r2SCAN gives RbKGa2F8 (I-4) a density-of-states mass of conduction electrons of 0.63 m_0, an electron effective density of states (Nc) at 300 K of 1.3e+19 cm^-3, an energy separation to the next conduction band of 2.63 eV, an effective mass of holes of 46 m_0, a hole DOS effective mass of 31 m_0 and a N_v at 300 K of 4.4e+21 cm^-3. r2SCAN predicts that the (01-11) surface of V2N (P-3m1) has an electron work function of 4.07 eV. r2SCAN+rVV10 predicts that V3Tc2MnRu2 (Fmmm) has a calculated E_g of 0.00 eV. HSE06 predicts that the cadmium beryllium selenide CdBeSe2 (No. 122) has a calculated E_g^dir of 2.78 eV, a mass density of 5.23 g/cc and a decomposition energy ΔE_d (compound minus competing phases) of 35 meV/atom. r2SCAN+SOC gives the Ta-Ga compound Ta3Ga2 (No. 127) (remark: The undoped crystal's own electrons and holes change the coefficient by 10 μV/K or more up to 10²¹ per cm³ at 300 K, up to 10²¹ at 600 K and up to 10²¹ at 900 K, and the second set's often at heavier doping and lower temperature too. Those values hang on the overlap, and on giving electrons and holes the same relaxation time. HSE06 gives these bands no gap) a σ_a/τ (undoped, 300 K) of 180 ×10¹⁸ per Ω m s, a σ_a/τ (undoped, 600 K) of 180 ×10¹⁸ per Ω m s, a σ_a/τ (undoped, 900 K) of 180 ×10¹⁸ per Ω m s, an intrinsic σ/τ along c at 300 K of 470 ×10¹⁸ per Ω m s, an intrinsic σ/τ along c at 600 K of 460 ×10¹⁸ per Ω m s and an intrinsic σ/τ along c at 900 K of 450 ×10¹⁸ per Ω m s. r2SCAN+rVV10 predicts that P63/mmc Zn(0001) on P-4m2 AlInAs2(100) [zincblende (110)] (remark: this method failed a lab check: work of separation) has a W_sep of 0.601 J/m². r2SCAN shifted to the HSE06 gap+SOC gives the sodium thallium iodide NaTlI2 (No. 166) a long-wavelength refractive index of 2.17, a high-frequency dielectric constant ε_∞ of 4.69, an optical constant n at 589 nm of 2.30, a long-wavelength birefringence of 0.078, a birefringence at a wavelength of 589 nm of 0.100 and an Abbe number of 11. r2SCAN predicts that the Zr-Nb compound ZrNb3 (No. 71) has a N_4d(E_F) of Zr in states/(eV·Zr atom) of 1.13 and a N_4d(E_F) of Nb in states/(eV·Nb atom) of 1.34. r2SCAN predicts that CsAl3P6O20 (Aea2) has a m*_h,∥c of 3.3 m_0, an effective hole mass parallel to a of 5.9 m_0 and a m_h* along b of 9.2 m_0. HSE12 predicts that a neutral Zr vacancy (site 3 of 3) in Zr2S3 (C2/m) (30-atom cell) has a near-Fermi-level density of states (DOS, window half-width ≈ 0.4 eV) of 0.254 states/eV per atom. r2SCAN with HSE06 band edges gives the point defect V_B in B2CS (No. 122) (in the growth that favours it most) a ΔE_f(q = +3) with the Fermi energy at the VBM of 3.57 eV, a ΔE_f(q = +2) with the Fermi energy at the VBM of 3.52 eV, a ΔE_f(q = +1) with the Fermi energy at the VBM of 3.11 eV, a ΔE_f(q = 0) with the Fermi energy at the VBM of 3.24 eV, a ΔE_f(q = -1) with the Fermi energy at the VBM of 3.90 eV and a ΔE_f(q = -2) with the Fermi energy at the VBM of 6.16 eV. SevenNet-0 (machine-learned potential) gives the Co-Pd-Pt-Ni compound Co2PdPtNi8 (No. 12) an aggregate shear-wave velocity V_S of 2.511 km s⁻¹ and an elastic-constant Debye temperature T_D of 371.9 K. r2SCAN+rVV10 gives K2ZrSe2S (No. 15) a potassium 3p occupation number per atom of 6.0, a centroid of the occupied K 3p PDOS (E_VBM = 0) of -13.32 eV, a zirconium 4d occupation number per atom of 2.7, a selenium 4p occupation number per atom of 4.9, a centroid of the occupied Se 4p PDOS (E_VBM = 0) of -1.73 eV and a sulfur 3p occupation number per atom of 4.9. PBEsol gives NiGa2Al (Cmcm) a near-Fermi-level density of states (DOS, window half-width ≈ 0.2 eV) of 0.249 states/eV per atom, a modulus of rigidity (Hill average) of 47.48 GPa, a Young's modulus E in the Hill approximation of 125.2 GPa, a Voigt-Reuss-Hill Poisson ratio ν_VRH of 0.319, a speed of sound (longitudinal, polycrystalline) of 5.232 km s⁻¹ and an aggregate shear-wave velocity V_S of 2.699 km s⁻¹. PBEsol predicts that zinc-blende InSb (F-43m) has a V/N of 34.7 Å³ per atom. Measurements on it find a volume of 34.12 Å³/atom (diffraction). r2SCAN gives Cs2NaGdHF5 (No. 38) (remark: the magnetic order is undecided) a largest local moment of 6.83 μ_B, a saturation magnetic polarisation J_s of 0.43 T and a min(E_non-FM) − E_FM of 0.0 meV per magnetic atom. r2SCAN gives the Ti-Ir-Zn compound Ti3Ir4Zn (No. 51) a mean net atomic charge of Ti from Bader analysis of 1.58 e, a mean net atomic charge of Ir from Bader analysis of -1.30 e and a mean net atomic charge of Zn from Bader analysis of 0.47 e. PBEsol gives B20 nickel monosilicide a shear modulus of 45 GPa and a Young's modulus of elasticity of 125 GPa. In experiments on NiSi (Pnma), the Young's modulus is 132 GPa (average for polycrystalline thin film). r2SCAN+U gives Cu9Ti2O6(B2O5)2(BO3)2 (No. 2) a Θ_CW of -111 K. r2SCAN predicts that Ni6AlSi (P4/mmm) has a free-carrier plasma energy without interband screening of 4.52 eV, a smallest principal Drude plasma energy ħω_p of 3.74 eV, an energy of the lowest-lying plasmon of 19.44 eV, a plasmonic figure of merit −ε′/ε″ at 633 nm of 0.48, a solar absorptance α_s (opaque) of 36 % and a T_lum (film thickness 10 nm) of 26 %. r2SCAN+U predicts that RbCaCeBr6 (P-31c) has an average atomic basin volume of rubidium from Bader analysis of 30.8 Å3, an average atomic basin volume of calcium from Bader analysis of 13.9 Å3, an average atomic basin volume of cerium from Bader analysis of 21.2 Å3 and an average atomic basin volume of bromine from Bader analysis of 45.4 Å3. r2SCAN predicts that the Ta-Co-Al compound Ta2Co2Al (No. 127) (+1.5% biaxial strain in the (001) plane) (remark: doubtful) has an E(ε) − E(0) of 5.152 meV/atom. r2SCAN gives the tantalum tungsten molybdenum boride TaW2MoB4 (No. 25) an elastic constant C11 of 585 GPa, an elastic constant C12 of 211 GPa, an elastic constant C13 of 222 GPa, an elastic constant C22 of 556 GPa, an elastic constant C23 of 225 GPa and an elastic constant C33 of 555 GPa. HSE06+SOC gives the Ba-Pt compound BaPt (No. 194) an undoped a-axis Seebeck coefficient at 300 K of -23 μV/K, an undoped a-axis Seebeck coefficient at 600 K of -32 μV/K, an undoped a-axis Seebeck coefficient at 900 K of -30 μV/K, a S_c (undoped, 300 K) of -3 μV/K, a S_c (undoped, 600 K) of -8 μV/K and a S_c (undoped, 900 K) of -10 μV/K. TASK predicts that GaAl3P3As (No. 160) (on the lattice of GaAl3P3Sb) (remark: doubtful) has an effective mass of electrons of 0.35 m_0. GW (G0W0@HSE06) predicts that potassium hexafluororuthenate(V) (No. 149) has a calculated E_g of 6.79 eV. r2SCAN predicts that Ag3Ga (P-6m2) has a volume-specific absorption cross-section σ_abs/V of a small sphere in H₂O (400–700 nm) of 16 μm²/μm³ and a volume-specific absorption cross-section σ_abs/V of a small sphere in H₂O (700–1350 nm) of 1.4 μm²/μm³. GAM predicts that Sc2GeTe4 (No. 227) has a V/N of 34.2 Å³ per atom. r2SCAN gives Ag5Se2F (No. 8) a V/N of 18.8 Å³ per atom. r2SCAN predicts that the hafnium tin oxide Hf3SnO8 (No. 3) has a ΔE_hull of 34 meV/atom, an energy of cohesion of 7.04 eV atom⁻¹, a mass density of 8.90 g/cc and a formation enthalpy with spin-orbit coupling of -3.280 eV atom⁻¹. r2SCAN+SOC predicts that hole transport in magnesium zinc nitride Mg2ZnN2 (No. 12) (remark: The undoped crystal's own electrons and holes change the coefficient by 10 μV/K or more up to 10¹⁹ per cm³ at 900 K, and the second set's often at heavier doping and lower temperature too. Those values hang on the gap, and on giving electrons and holes the same relaxation time. r2SCAN usually makes a gap too narrow. HSE06 gives these bands a gap of 1.71 eV) has a Seebeck coefficient at 600 K and a carrier concentration of 1e+18 cm⁻³ of 816 μV/K, a Seebeck coefficient at 600 K and a carrier concentration of 1e+19 cm⁻³ of 618 μV/K, a Seebeck coefficient at 600 K and a carrier concentration of 1e+20 cm⁻³ of 419 μV/K and a Seebeck coefficient at 600 K and a carrier concentration of 1e+21 cm⁻³ of 220 μV/K. r2SCAN predicts that the Ta-Mn-Ir-Al compound TaMnIrAl (No. 216) has an effective mass of electrons of 0.28 m_0.